Calculated properties

| Formula | Method | Density of states within about 0.2 eV of the Fermi level [states/eV per atom] | Mean Fermi velocity [10⁵ m/s] | Spin polarisation near the Fermi level [%] | Largest spin moment on one atom [μB] | expt. |
|---|---|---|---|---|---|---|
| L12-ordered Ni3Co | SOGGA | 1.506 | 2.213 | -78.94 | 1.672 | Ni3Co (alloy, Fm-3m): ordered moment 1.9 μB (for Co, neutron diffuse scattering) |